formula, symmetry, theory, bulk modulus [GPa], measured
FeNi₅Pd₂, I4/mmm, r²SCAN, 203, -
Ba₃Sb₄, Fdd2, r2SCAN+rVV10, 31, -
NaLa₆OsI₁₂, R3̄, r2SCAN+rVV10, 17, -
Y₃PdIn₃Ge₂, P6̄2m, r²SCAN, 82, -
Sb3AsO6, Pc, r2SCAN+rVV10, 21, -
LaRh₂GeSb, P4/nmm, r²SCAN, 132, -
FeO₃, Pm3̄m, r²SCAN, 138, -
CoV₃(PO₄)₆, P1, r2SCAN+U, 62, -
Pd9CuSn2, P4/mmm, PET-OMat-S (machine-learned potential), 147, -
neodymium orthoniobate, C2/c, r²SCAN, 125, -
nickel titanium trioxide, P1, r2SCAN+U, 201, -
Ba₃Sc₂(PO₄)₄, P2₁/c, r²SCAN, 57, -
MgZr₄Ag, P4/mmm, PBEsol, 74, -
antiperovskite Sc₃SnC, -, PET-OMAD-S (machine-learned potential), 103, -
SrMg₂WN₄, Pmn2₁, r²SCAN, 106, -
Zr₂Ir₃Si₅, Ibam, r²SCAN, 200, -
V₆MoGe₂, C2/m, r²SCAN, 201, -
Ni₂Al₃, I4/mmm, r²SCAN, 155, -
BaZnO2, R-3m, r²SCAN, 54, -
β-silver gallate, -, r²SCAN, 113, "AgGaO2 (3-layer polytype, R-3m): bulk modulus = 169 GPa (powder, synchrotron XRD to 9.7 GPa)"
WAu₇, Fm3̄m, PBEsol, 193, -
La3Au4Zn4, Immm, r²SCAN, 82, -
rock salt NaCl, -, revPBE, 20, "bulk modulus = 25.2 GPa (single crystal, adiabatic, ultrasonic)"
Ti₃Nb₂W₂N₇, P3m1, PBEsol, 327, -